Crystal & Symmetry & Case & Theory & Remark & Result & experimental value \\
\hline
monoclinic Rh3Sr2O8 & C2/m, No. 12 & - & r²SCAN shifted to the HSE06 gap & - & RI (long-wavelength limit) 2.84; high-frequency dielectric constant 8.05; refractive index at a wavelength of 589 nm 2.37; Δn (long-wavelength limit) 1.032; Δn(589 nm) 1.445; photon energy hν at the 1 per micron onset of direct absorption 1.66 eV & - \\
triclinic Pd4Ni2Co6Fe3 & P1, No. 1 & - & PBEsol & - & density of states N(E) averaged over approximately EF ± 0.4 eV 1.200 states/eV per atom; degree of spin polarisation around EF -60.67 %; highest spin magnetic moment among all atomic sites 2.629 μB; relative energy taking the Cm atomic ordering with 67% unlike-species pairs as zero -0.436 meV atom⁻¹ & - \\
laurionite-type PbOHI & - & - & r2SCAN & without LO-TO splitting & ω_max(Γ) 3721 cm-1 & - \\
rhombohedral ZrBi2BaO6 & R-3, No. 148 & - & optB88-vdW & - & atomic volume 17.5 Å3/atom & - \\
tetragonal FeMn2V3 & P4/mmm, No. 123 & - & r2SCAN & - & electric field gradient Vzz at Mn 0.11 ×10²¹ V/m²; η of the EFG at Mn 0.00; magnitude of e²qQ/h at the Mn site 0.898 MHz; highest zero-field quadrupole resonance frequency of the Mn nuclei 0.269 MHz; electric field gradient Vzz at Fe 0.00 ×10²¹ V/m² & - \\
orthorhombic FeTaP & Pnma, No. 62 & - & PBEsol with spin–orbit coupling & - & electron–phonon coupling constant λ 0.14; percentage of the electron-phonon coupling constant λ from the three lowest branches 10 %; critical temperature for superconductivity 0.00 K; superconducting Tc from anisotropic theory 0.00 K; phonon-enhanced Sommerfeld coefficient 2.0 mJ/(K² mol of formula units); sum of the spin-up and spin-down DOS at the Fermi energy 0.25 per eV per atom & - \\
trigonal Cd2PbSSe2 & P-3m1, No. 164 & - & PBEsol & without LO-TO splitting & ω_max(Γ) 211 cm-1 & - \\
monoclinic SnSi3O8 & C2, No. 5 & biaxially strained by +4.5% in the (001) plane, cell otherwise fixed & PBEsol & doubtful: the cells may differ in a second way, such as a distortion that only some of them made, so their differences needn't come from the stated change & wavenumber of the lowest-lying optical phonon at the Brillouin zone centre (negative if imaginary) 36.71 cm-1 & - \\
alpha-MoNiO4 & C2/m, No. 12 & Be-on-Ni substitution (site 1 of 2), substituted fraction x = 1/4 & OFR2 & - & computed max. energy gap near EF 1.603 eV; computed gap between the highest occupied and lowest unoccupied levels 1.603 eV & undoped MoNiO4 (C2/m): band gap 2.0 eV \\
orthorhombic Fe5Si & Cmmm, No. 65 & - & r2SCAN & - & wavenumber of the lowest-lying optical phonon at the Brillouin zone centre (negative if imaginary) 127.7 cm-1 & - \\
CsCrBr3 & C2/c & - & r²SCAN+U+rVV10 & - & avg. spin mag. moment per Cr (own + induced) 4 μB & - \\
cubic Fe3Mn & Pm-3n, No. 223 & - & r2SCAN & - & net magnetic moment μ 1.19 μB/atom & - \\
hexagonal VCsCl3 & - & - & PBEsol & not the ground state & highest spin magnetic moment among all atomic sites 2.009 μB & ordered moment 1.97 μB (for V, neutron diffraction) \\
P4/nmm LaCuOS(001) on P63/mmc MoSe2(0001) & - & - & r²SCAN+rVV10 & - & work of separation 0.709 J/m2; closest atomic contact across the interface 2.36 Å; interface dipole barrier 0.137 eV & - \\
orthorhombic Ti2AgLiN2S2 & Pmm2, No. 25 & - & r²SCANh & - & computed band-gap energy 0.67 eV & - \\
orthorhombic Ag5CuPd2 & Pbam, No. 55 & - & r2SCAN & - & unscreened Drude ħω_p 7.01 eV; minimum unscreened plasma energy over polarizations 6.87 eV; negative of the ratio of the real to the imaginary part of the permittivity at 633 nm 0.82; opaque-surface solar absorptance α_sol 31 %; T_lum (film thickness 10 nm) 38 %; hyperbolic spectral bandwidth Δ(ħω) 0.00 eV & - \\
tetragonal Ta2BaNa2O7(001) & I4/mmm, No. 139 & - & r2SCAN & - & E_vac − E_VBM 5.42 eV & - \\
beta-FeBiO3 & - & - & r²SCAN+U & - & net magnetic moment μ 0.00 μB/atom & FeBiO3 (perovskite): saturation moment per atom 0.01 μB (in a saturating field, 5 K, weak ferromagnetism of canted antiferromagnet, epitaxial film, SQUID magnetometry) \\
orthorhombic Ir7Fe5 & Cmmm, No. 65 & - & r2SCAN & - & atomic volume 13.4 Å3/atom & - \\
BaBON & P21/c & - & r2SCAN & - & C11 114 GPa; C12 54.4 GPa; C13 56.9 GPa; C22 171 GPa; C23 53.6 GPa; C33 96.8 GPa & - \\
stannite ZnCu2SiTe4 & I-42m, No. 121 & temperature: 600, bands: hse06, carriers: holes, doping: 19 & strained cells' levels (r²SCAN, without spin-orbit coupling) & - & hole deformation potential 2.2 eV & - \\
tetragonal CrW4Nb3 & P4/mmm, No. 123 & - & r2SCAN & - & real part of the relative permittivity at 633 nm -4.2; optical dielectric constant (imaginary part, 633 nm) 28 & - \\
Zn2Al & I4/mmm & - & r2SCAN & metallic, and in good metals electrons carry most of the heat & ratio of bulk to shear moduli (K/G) 3.87; longitudinal elastic wave velocity (vl) 4.53 km s⁻¹; shear-wave speed cs 1.99 km s⁻¹; average acoustic velocity 2.24 km s⁻¹; Debye temperature 271 K; theoretical minimum κL 0.78 W m⁻¹ K⁻¹ & - \\
La4Zn2Mg & R-3m & - & HSE06 & - & density of states N(E) averaged over approximately EF ± 0.2 eV 0.898 states/eV per atom & - \\
orthorhombic Pt5Mo(100) & Cmmm, No. 65 & 7.8 Å thick & PBEsol & - & work function Φ 5.42 eV & - \\
La3CuN & P4/mbm & - & r²SCAN+rVV10 & - & electric field gradient Vzz at Cu -3.48 ×10²¹ V/m²; η of the EFG at Cu 0.38; magnitude of e²qQ/h at the Cu site 18.5 MHz; highest zero-field quadrupole resonance frequency of the Cu nuclei 9.46 MHz; electric field gradient Vzz at N -0.38 ×10²¹ V/m²; η of the EFG at N 0.00 & - \\
monoclinic Ga2Pt4Ca3 & C2/m, No. 12 & - & r2SCAN & - & average Bader volume of Ca 14.0 Å3; average Bader volume of Pt 27.8 Å3; average Bader volume of Ga 17.7 Å3 & - \\
cubic In4V & Im-3m, No. 229 & - & r2SCAN & - & elastic constant C44 40.62 GPa; highest spin magnetic moment among all atomic sites 1.033 μB; Poisson's ratio (Voigt–Reuss–Hill average) 0.247; longitudinal wave speed cL in a polycrystal 4.094 km s⁻¹; transverse acoustic velocity vT in polycrystalline form 2.373 km s⁻¹; θD^el 267.2 K & - \\
tetragonal Pt6PdSc & P4/mmm, No. 123 & - & r2SCAN & - & C11 314 GPa; C12 200 GPa; C13 184 GPa; C33 322 GPa; C44 91.5 GPa; C66 121 GPa & - \\
cubic GeF3(100) & Fm-3m, No. 225 & F termination above Ge2F4 & r2SCAN & - & F surface-atom displacement along the outward normal, referenced to the slab center -0.27 Å & - \\
tetragonal Co3Mn & P4/mmm, No. 123 & - & PBEsol & - & electrical resistivity due to phonon scattering at room temperature along the least resistive direction 8.31 μΩ-cm; mean current spin polarization ⟨P⟩ (e-ph scattering only) 79 %; unsigned mean current spin polarisation with phonon scattering alone 79 %; maximum spin polarization of the phonon-limited current over all directions 79 % & - \\
Cu2Ga2TeSe3 & C2 & - & phonons at Γ and the response to a field (r²SCAN) & - & zero-frequency dielectric constant ε(0) given to AMSET 12.6; effective energy of the polar optical phonons 28 meV & - \\